Q: What does hybrid DFT (HSE06) give for NiNpO6Tb [P-31c] (remark: 4f moments left out)?
A: The sizes of the largest moments within atomic spheres (Ni) is 1.69 μB.

Task: estimate the DFT (r2SCAN) result for K2NaTlO3 [P21/c].
Answer: bulk modulus 39 GPa

Task: estimate the HSE06+D3 result for C18H12P4 [P-1] (P = 1 GPa).
Answer: theoretical smallest direct gap 1.241 eV

Q: What does DFT (r2SCAN) give for AgO8S2Sc [C2/m]?
A: The median energy of the optical transitions is 11.10 eV.

Task: estimate the DFT (r2SCAN) result for LaScNi4Ga2 [P-6m2].
Answer: unscreened plasma energy of free electrons 4.31 eV, least unscreened plasma energy over polarisations 2.75 eV, lowest plasmon 13.43 eV, sunlight absorbed by an opaque piece 40 %, daylight through a 10 nm film 28 % and width of hyperbolic range 0.00 eV

Task: estimate the Boltzmann equation in r²SCAN result for EuLi2SiTe4 [I-42m] (remark: without scattering by spins).
Answer: ratio of the best direction's lattice thermal conductivity to the worst's at 300 K by the Boltzmann equation in r2SCAN 1.20, lattice thermal conductivity in its worst direction at 300 K by the Boltzmann equation in r2SCAN 1.00 W/(m K) and mean lattice thermal conductivity at 300 K by the Boltzmann equation in r2SCAN 1.14 W/(m K)

Task: estimate the hybrid DFT (HSE06) result for a vanadium monovacancy in brannerite-type O6V2Zn (remark: further charges may be stable).
Answer: transition level above valence band (+1/0) 1.53 eV, transition level below conduction band (+1/0) 2.45 eV, transition level above valence band (0/-1) 1.61 eV, transition level below conduction band (0/-1) 2.37 eV, transition level above valence band (-1/-5) 2.69 eV and transition level below conduction band (-1/-5) 1.29 eV

Task: estimate the DFT (r2SCAN) result for Fe2MnGa [P4/mmm].
Answer: largest atomic moment 3.16 μB, magnetisation 1.88 T, size of the spin polarisation at Fermi level 68 % and lead of parallel spins over the best other order 29 meV per magnetic atom

Task: estimate the DFT (r2SCAN) result for Ag2BaS4Si [I222].
Answer: theoretical least direct gap 1.69 eV
In experiments on Ag2BaS4Si (I-42m), the smallest direct gap is 2.7 eV (powder, diffuse reflectance).

Task: estimate the SevenNet-l3i5 (machine-learned potential) result for ZnHgTe2 [P3m1] (+3% biaxial strain in the (11-20) plane).
Answer: lowest optical phonon at the zone centre (negative if imaginary) 20.78 cm⁻¹

Task: estimate the DFT (PBEsol) result for YNi4Si [Cmmm].
Answer: resistivity at 300 K 15 μΩ cm

Task: estimate the r²SCAN+rVV10 result for CeNaSSe [R3m].
Answer: electron effective mass 4.20 m_e

Task: estimate the r²SCAN+rVV10 result for the Mössbauer hyperfine parameters of 119Sn in GePb3Sn2Te6 [C2/m].
Answer: isomer shift against CaSnO3 or SnO2 (Sn) 3.55 mm/s, quadrupole splitting (Sn) -0.05 mm/s, field gradient Vzz (Sn) 0.61 ×10²¹ V/m² and field gradient's asymmetry (Sn) 0.24

Q: What does PET-OMat-S (machine-learned potential) give for chalcopyrite As2SiZn?
A: The formation energy is -0.2 eV/atom.
As measured, it has a formation enthalpy of -92.9 kJ/mol, or -0.241 eV/atom.

Task: estimate the DFT (r2SCAN) result for Co2InMn [P4/mmm].
Answer: colour CIELAB (L*) 74, colour CIELAB (a*) 2, colour CIELAB (b*) -3 and colour CIELAB (C*) 3

Q: What does r²SCAN+rVV10 give for CuSbS3 [R-3]?
A: The theoretical least direct gap is 0.33 eV and the theoretical band gap with spin-orbit coupling is 0.27 eV.

Task: estimate the DFT (r2SCAN) result for As4CuPdSr2 [Amm2].
Answer: elastic constant (C44) 39.8 GPa, elastic constant (C55) 26.0 GPa and elastic constant (C66) 17.3 GPa

Q: What does DFT (r2SCAN) give for GaSe2Y3 [Immm] (under biaxial strain of +2% in the (001) plane, other dimensions fixed)?
A: The lowest optical phonon at the zone centre (negative if imaginary) is 93.84 cm⁻¹.

Q: What does r²SCAN+U give for CoO3Pd [R-3]?
A: The gap slope with pressure is 0.4 meV/GPa, the theoretical gap slope with log volume is -0.07 eV, the theoretical least direct gap slope with log volume is -0.08 eV, the log moment slope with log volume is 0.08 and the hydrostatic bulk modulus is 188 GPa.

Q: What does r²SCAN+D4 give for Se2Te4Zr3 [C2/m]?
A: The formation energy is -1.2 eV/atom.

Task: estimate the r²SCAN+rVV10 with HSE06 band edges result for Fm-3m Li2S(110) on C2/m Ga2O3(100).
Answer: valence offset (film less substrate) 1.40 eV and conduction offset (film less substrate) 1.56 eV

Task: estimate the DFT (r2SCAN) result for BaIn5Rh [P4/mmm].
Answer: colour CIELAB (L*) 85, colour CIELAB (a*) 2, colour CIELAB (b*) 8 and colour CIELAB (C*) 9

Q: What does DFT (r2SCAN) give for TaNb2C2 [R-3m]?
A: The reflectance (450 nm) is 49 %, the reflectance (550 nm) is 54 %, the reflectance (633 nm) is 55 % and the reflectance (650 nm) is 55 %.

Task: estimate the DFT (r2SCAN) result for CoIrVW [Pmmm].
Answer: electrons per atom (filled shells, V 3d) 3.9, band centre from the Fermi level (filled shells, V 3d) -2.04 eV, electrons per atom (filled shells, W 5d) 5.0, band centre from the Fermi level (filled shells, W 5d) -3.04 eV, electrons per atom (filled shells, Co 3d) 7.8 and band centre from the Fermi level (filled shells, Co 3d) -2.04 eV